DFT results

crystal; space group; case; method; remark; result; lab value
KLuNiO3; Cmcm; -; r²SCAN+U; -; "m*_h,∥c 1.6 mₑ; hole effective mass along the b axis 5.9 mₑ; hole mass along the a-axis 7.1 mₑ"; -
NiAs-type SnCu; -; In atom occupying a Sn lattice site (InSn), 25% In; WC; -; mean density of states in a window of roughly ±0.4 eV centred on E_F 0.315 states/eV per atom; -
TlCuHg2F8; P-1; -; r²SCAN+U; -; modulus of the Cu atomic spin moment with SO coupling 0.78 μ_B; -
glassy Ag0.2Si0.24S0.56; -; -; r²SCAN+rVV10; a learned potential made the glass; "average Ag Born effective charge Z* 1.00 e; average S Born effective charge Z* -1.51 e; average Si Born effective charge Z* 2.69 e"; -
HfPd8Sb2; Immm; -; r2SCAN; -; formation energy from the elements -0.57 eV per atom; -
glassy Sc–O (40 at.% Sc and 60 at.% O); -; Nb atom occupying a Sc site (NbSc), mean over sites; HSE06; "this method missed its lab check; a learned potential made the glass; only 3 of 6 sites gave a value"; "E_t − E_V, vertical transition -1 → 0 3.73 eV; vertical CTL (-1 → 0) depth from the CBM 1.86 eV"; -
FeScO2Br2; Pmm2; -; r²SCAN+U+rVV10; -; "m_e*[100] 8.4 mₑ; m_e*[010] 49 mₑ"; -
Ca3MnFe2O8; P21; -; HSE06; -; calculated direct gap E_g^dir 3.07 eV; -
CeUO4; R-3m; -; r²SCAN+U; -; "electron occupation of the 5d subshell per cerium atom 1.1; barycentre of the filled part of the Ce 5d band referenced to the valence band edge E_v -5.21 eV; electron occupation of the 4f subshell per cerium atom 1.1; barycentre of the filled part of the Ce 4f band referenced to the valence band edge E_v -0.69 eV; electron occupation of the 6d subshell per uranium atom 1.5; barycentre of the filled part of the U 6d band referenced to the valence band edge E_v -5.70 eV"; -
InP(110)/As2Te3(201) stack; -; -; r²SCAN+rVV10; -; "ideal work of separation (W_sep) 0.32 J/m^2; shortest interfacial contact distance 2.50 Å; interface dipole Δ 0.28 eV"; -
Ce2InGe2; P4/mbm; -; r2SCAN; -; density of states at the Fermi level 0.56 per eV per atom; -
KWF6; P-1; -; r²SCAN+U; -; "calculated direct gap E_g^dir 2.05 eV; calculated E_g^SOC 1.96 eV"; -
NaTlPuF6; P-31c; -; r²SCAN+U; -; "electron occupation of the 5f subshell per plutonium atom 4.6; barycentre of the filled part of the Pu 5f band referenced to the valence band edge E_v -1.20 eV; electron occupation of the 2p subshell per fluorine atom 5.5; barycentre of the filled part of the F 2p band referenced to the valence band edge E_v -3.07 eV"; -
Mg3Al2; P4132; -; r2SCAN; -; atomic volume 19.7 Å³/atom; -
ZrTi2Ni4Sb4; I-42m; mobile holes (h⁺); r²SCAN with spin–orbit coupling; The undoped crystal's own electrons and holes change the coefficient by 10 μV/K or more up to 10¹⁸ per cm³ at 600 K and up to 10¹⁹ at 900 K, and the second set's often at heavier doping and lower temperature too. Those values, of which some even have their sign reversed, hang on the gap, and on giving electrons and holes the same relaxation time. HSE06 gives these bands a gap of 0.92 eV; "S (900 K, doping 1e+18 cm⁻³) -98 μV/K; S (900 K, doping 1e+19 cm⁻³) 278 μV/K; S (900 K, doping 1e+20 cm⁻³) 422 μV/K; S (900 K, doping 1e+21 cm⁻³) 232 μV/K"; -
Cu6AlSn; Pmm2; -; r2SCAN; metallic, and in good metals electrons carry most of the heat; "B/G 2.64; P-wave velocity V_P 4.97 km s⁻¹; sound velocity v_T (shear mode) 2.49 km s⁻¹; Debye sound velocity v_D 2.80 km s⁻¹; Debye temperature 353 K; κ_ph,min 1.0 W/m·K"; -
MgMnAu4Al2; R-3m; -; r2SCAN; -; density of states at the Fermi level 0.25 per eV per atom; -
TaVCo; Amm2; -; r2SCAN; -; "Bader partial charge averaged over Ta sites 0.59 e; Bader partial charge averaged over V sites 0.33 e; Bader partial charge averaged over Co sites -0.92 e"; -
Y6Ge2BiTe3; C2/m; neutral Y vacancy (VY) (next to 3 Ge and 3 Te), 36-atom cell; optB88-vdW; -; mean density of states in a window of roughly ±0.4 eV centred on E_F 0.276 states/eV per atom; -
C5H15Cl2NPW; P-1; -; r²SCAN+rVV10; -; VB1–VB2 splitting 0.47 eV; -
Sr6InCr(BO3)6; R-3; at 300 K; r²SCAN+U; -; "phonon frequency below which 50% of the heat is carried 57 cm⁻¹; phonon frequency below which 90% of the heat is carried 137 cm⁻¹"; -
Sr3Ag2O5; I-4m2; temperature: 300; r2SCAN; -; "4ph scattering rate Γ_4ph normalised by the total rate for heat-carrying modes at 300 K (BTE with r2SCAN force constants) 14.3 %; phonon mean free path at 50% cumulative lattice thermal conductivity at 300 K (BTE, r2SCAN) 5.4 nm"; -
(001) Gd2Os surface; I4/mmm; -; r²SCAN+rVV10; -; work function 3.42 eV; -
Ru2MnGe; Fm-3m; -; r2SCAN; -; m_spin(Mn) 3.37 μ_B; ordered moment 3.8 μB (for Mn, neutron diffraction)
Sc15WSi32; P1; -; HSE06; -; mean density of states in a window of roughly ±0.4 eV centred on E_F 0.289 states/eV per atom; -
Li10Mg3Zn7N10; P-4m2; -; r2SCAN; -; compression modulus 122 GPa; -
BaNiSb; P213; -; r²SCAN+rVV10; -; "free-carrier plasma frequency 1.48 eV; rms band velocity at the Fermi level 2.30 ×10⁵ m/s; resistivity–mean free path product (ρλ) 56.7 ×10⁻¹⁶ Ω m²"; -
glassy La–Hf–O (18.2 at.% La, 18.2 at.% Hf and 63.6 at.% O); -; Si atom occupying a Hf site (SiHf); HSE06; "this method missed its lab check; a learned potential made the glass; only 3 of 6 sites gave a value"; σ[ε_vert(+1→0) − E_VBM] over sites 0.19 eV; -
YMg6Al; Amm2; -; r2SCAN; -; "unscreened free-carrier plasma energy ħω_p 4.72 eV; lowest of the three principal unscreened plasma energies 4.49 eV; lowest plasmon frequency 11.72 eV; plasmonic quality factor −ε_1/ε_2 at 633 nm 1.1; solar-weighted absorptance of an optically thick sample 25 %; daylight transmission at 10 nm thickness 24 %"; -
CsNaOsO4; I-4; -; r2SCAN; -; "electron DOS mass m_de 5.5 mₑ; effective DOS N_c (T = 300 K) 3.3e+20 cm⁻³; ΔE to next CB 0.41 eV; effective hole mass 33 mₑ; m_dh* 25 mₑ; valence band effective density of states N_v at 300 K 3.2e+21 cm⁻³"; -
CsAuO; I4/mmm; -; r²SCAN+rVV10; -; "ω_max 568 cm⁻¹; zone-center wavenumber ν_LO of the highest longitudinal mode 568 cm⁻¹; first moment of the normalized phonon density of states 190 cm⁻¹; first-moment Debye temperature 365 K; largest gap in the phonon spectrum 173 cm⁻¹; ZPE 35.4 meV per atom"; -
Y2InS; R-3m; -; r²SCAN+rVV10; -; "Re ε_r at 633 nm wavelength -4.3; imaginary relative permittivity (2nk) at 633 nm 20"; -